First-principles data

compound; symmetry; case; experiment; functional; remark; result
Pd2ScO4; I41/a; -; -; r2SCAN; -; "plasma frequency 3.09 eV; Fermi velocity vF (rms) 5.23 ×10⁵ m/s; ρ0 × λ 26.9 ×10⁻¹⁶ Ω m²; lowest Drude plasma frequency 0.35 eV; largest principal value of ωp 3.78 eV; resistivity scaling figure of merit ρλ for the best axis 18.0 ×10⁻¹⁶ Ω m²"
Ag2HgGeTe3Se; Cm; holes; -; HSE06 with spin–orbit coupling; -; "thermoelectric power (TEP) at 300 K with doping of 1e+18 per cubic centimetre 330 uV/K; thermoelectric power (TEP) at 300 K with doping of 1e+19 per cubic centimetre 165 uV/K; thermoelectric power (TEP) at 300 K with doping of 1e+20 per cubic centimetre 82 uV/K; thermoelectric power (TEP) at 300 K with doping of 1e+21 per cubic centimetre 44 uV/K"
lanthanum niobium oxide LaNb7O12; P21/c; interstitial H; -; r²SCAN with HSE06 band edges; -; "(+/0) donor level above the valence band 1.16 eV; (+/0) donor level below the conduction band 0.04 eV"
amorphous Ge0.11As0.36Se0.53; -; -; -; r²SCAN with HSE06's shift; "a learned potential made the glass; this method failed a lab check: Tauc gap, between like materials"; calculated Tauc bandgap Eg 1.488 eV
K2AgPSe4; Fddd; -; -; r²SCAN+rVV10 shifted to the HSE06 gap; -; "calculated blueshift of the absorption onset from the bandgap 0.36 eV; optical absorption edge at 10 μm⁻¹ (direct transitions only) 3.80 eV; absorption coefficient at 589 nm from direct transitions 0.00 per μm; η_max of an ideal 0.5 μm thick solar cell (direct transitions only) 8.2 %"
HfV2O6; P42/mnm; -; -; a symmetry test for piezoelectricity; -; "maximum energy harvesting figure of merit e31,f²/ε 0.0 GPa; dh 0.0 pC/N; max. piezoelectric shear coefficient d_shear 0.0 pC/N; maximum thickness-shear electromechanical coupling coefficient k² 0.0 %"
wurtzite aluminium nitride; -; diffusion of interstitial C, -2 charge state; -; RPA+ on HSE06's orbitals; "In r2SCAN a form with the displaced host atom further from the guest, or the host further rearranged, lies up to 0.1 eV below the lowest compact form; this method missed its lab check"; 3D migration barrier 1.71 eV
Ca3C3S; P1; -; -; r2SCAN; -; "Pugh's ductility index (B/G) 2.11; longitudinal sound velocity 6.53 km/s; transverse sound velocity 3.52 km/s; mean sound speed 3.93 km/s; TD 451 K; minimal lattice thermal conductivity (k_min) 1.1 W m-1 K-1"
calcium cobalt scandium oxide Ca12Co7ScO24; C2; -; -; r²SCAN+U; -; "distance between the nearest cobalt and oxygen atoms 1.89 Å; distance between the nearest scandium and oxygen atoms 2.10 Å; distance between the nearest calcium and oxygen atoms 2.28 Å"
La5GaAl2; I4/mcm; -; -; r2SCAN; -; "Js 0.005 T; P(EF) 18 %"
BeP2; P21/c; at 5 GPa; -; MS2; doubtful; electron effective mass 0.45 m0
CsCl-type LaMg; -; -; volume 31.17 Å³/atom (diffraction); PBEsol; -; volume per atom 29.9 Å^3/atom
magnesium nickel gold oxide MgNiAu2O6; C2/c; -; -; r²SCAN+U; -; "mean net atomic charge of Mg from Bader analysis 1.77 e; mean net atomic charge of Ni from Bader analysis 1.44 e; mean net atomic charge of Au from Bader analysis 1.29 e; mean net atomic charge of O from Bader analysis -0.96 e"
intermetallic YNi4In6; I-42m; -; -; r2SCAN; -; ⟨ε2^inter⟩ (800–2500 nm) 30
intermetallic GdIrIn; P-62m; 155Gd Mössbauer spectrum; -; r2SCAN; -; Gd isomer shift relative to the SmPd3 source 0.28 mm/s
intermetallic Co5Ni2Rh; Pmmn; -; -; r²SCAN with spin–orbit coupling; -; "E_MCA 0.025 meV per magnetic atom; anisotropy field 0.52 T; hardness parameter κ 0.41; theoretical limit of the magnetic energy product (BH)_max 415 kJ/m³; net spin magnetization 1.52 T"
yttrium ruthenium iodide Y3RuI3; P21/m; -; -; r²SCAN+rVV10; -; "mean net atomic charge of Y from Bader analysis 1.58 e; mean net atomic charge of Ru from Bader analysis -2.42 e; mean net atomic charge of I from Bader analysis -0.77 e"
intermetallic Ca3Au2Ga7; R-3m; -; -; r2SCAN; -; D(EF) with spin-orbit interaction 0.35 per eV per atom
Nb4Mn; I4/m; +3% biaxial strain in the (001) plane, other dimensions held; -; PBEsol; -; "N(E) within ~0.2 eV of EF 0.957 states/eV per atom; energy relative to the unstrained structure 37.12 meV/atom; mean in-plane stress σ∥ (positive = tensile) 11.49 GPa"
TaOI2Cl; C2/m; -; -; r²SCAN+rVV10; -; "distance to the convex hull 11 meV/atom; E_coh 4.61 eV/atom; density ρ 5.71 g/cc; formation enthalpy with spin-orbit coupling -1.519 eV/atom"
barium cobalt oxide Ba3Co10O17; R-3m; -; -; r2SCAN; -; net magnetization 0.00 Bohr magnetons per atom
Sr2ZnP2; Cmc21; Li on Zn's site, in the growth that favours it most; -; r²SCAN+rVV10 with HSE06 band edges; -; formation energy for EF in the middle of the band gap -0.02 eV
TiAsTe; Immm; -; -; r²SCAN with spin–orbit coupling; The undoped crystal's own electrons and holes change the coefficient by 10 μV/K or more up to 10²¹ per cm³ at 300 K, up to 10²¹ at 600 K and up to 10²¹ at 900 K, and the second set's often at heavier doping and lower temperature too. Those values, of which some even have their sign reversed, hang on the overlap, and on giving electrons and holes the same relaxation time. r2SCAN can close a real gap. HSE06 gives these bands no gap; "intrinsic electrical conductivity divided by the relaxation time at 300 K 40 ×10¹⁸ per Ω m s; intrinsic electrical conductivity divided by the relaxation time at 600 K 44 ×10¹⁸ per Ω m s; intrinsic electrical conductivity divided by the relaxation time at 900 K 52 ×10¹⁸ per Ω m s"
intermetallic Fe3Co; Cmmm; -; -; r2SCAN; -; "maximum ρλ over the transport axes 11.2 ×10⁻¹⁶ Ω m²; spin polarisation of the current 65 %"